First-principles data

| Crystal | Space group | Method | Remark | Result | experiment |
|---|---|---|---|---|---|
| Ba2Mn3RuAs4 | #12 | r2SCAN | - | largest atomic moment 3.75 μB; magnetisation 0.00 T; size of the spin polarisation at Fermi level 0.0 %; lead of parallel spins over the best other order -125 meV per magnetic atom | - |
| Cs2KNiF6 | #225 | r2SCAN | the magnetic order is undecided | largest atomic moment 0.83 μB; magnetisation 0.07 T; lead of parallel spins over the best other order 0.0 meV per magnetic atom | - |
| LaMoO3 | #167 | r²SCAN+U | - | largest atomic moment 1.65 μB; magnetisation 0.00 T; lead of parallel spins over the best other order -102 meV per magnetic atom | - |
| AgTiF6 | #5 | r2SCAN | the magnetic order is undecided | largest atomic moment 0.52 μB; magnetisation 0.10 T; lead of parallel spins over the best other order 0.0 meV per magnetic atom | - |
| LiMgNbVO4 | #62 | r2SCAN | - | largest atomic moment 1.93 μB; magnetisation 0.00 T; size of the spin polarisation at Fermi level 0.0 %; lead of parallel spins over the best other order -327.7 meV per magnetic atom | - |
| NiBN | P-3m1 | r2SCAN | the magnetic order is undecided | largest atomic moment 0.82 μB; magnetisation 0.33 T; size of the spin polarisation at Fermi level 79 %; lead of parallel spins over the best other order 0.0 meV per magnetic atom | - |
| Ca2FeGaO5F | #9 | r²SCAN+U | the magnetic order is undecided | largest atomic moment 3.38 μB; magnetisation 0.00 T; lead of parallel spins over the best other order -0.4 meV per magnetic atom | - |
| VFe5Ga2 | #141 | PBE | - | largest atomic moment 2.44 μB; magnetisation 0.42 T; size of the spin polarisation at Fermi level 67 %; lead of parallel spins over the best other order 16 meV per magnetic atom | - |
| MnO2 | P2/m | r²SCAN+U | - | largest atomic moment 2.70 μB; magnetisation 0.59 T; lead of parallel spins over the best other order -18 meV per magnetic atom | MnO2 (rutile, P42/mnm): ordered moment 2.34 μB (for Mn, neutron scattering) |
| Co2ZnAl4 | #139 | r2SCAN | - | largest atomic moment 0.69 μB; magnetisation 0.00 T; size of the spin polarisation at Fermi level 0.0 %; lead of parallel spins over the best other order -8 meV per magnetic atom | - |
| Co2Mn3O8 | #31 | r2SCAN | the magnetic order is undecided | largest atomic moment 2.49 μB; magnetisation 0.27 T; lead of parallel spins over the best other order -93 meV per magnetic atom | - |
| TlNiCl3 | #166 | r²SCAN+rVV10 | - | largest atomic moment 1.57 μB; magnetisation 0.00 T; lead of parallel spins over the best other order -83 meV per magnetic atom | - |
| La2CoO4 | I4/mmm | r²SCAN+U | - | largest atomic moment 2.47 μB; magnetisation 0.00 T; lead of parallel spins over the best other order -103.5 meV per magnetic atom | La2CoO4 (Cmce): ordered moment 2.9 μB (for Co) |
| Ni2Co2O5 | #8 | r²SCAN+U | - | largest atomic moment 2.94 μB | - |
| NbVF8 | #65 | r²SCAN+U | - | largest atomic moment 1.43 μB; magnetisation 0.00 T; lead of parallel spins over the best other order -4 meV per magnetic atom | - |
| CoB2O3F2 | #146 | r²SCAN+U+rVV10 | - | largest atomic moment 2.53 μB; magnetisation 0.00 T; lead of parallel spins over the best other order -1 meV per magnetic atom | - |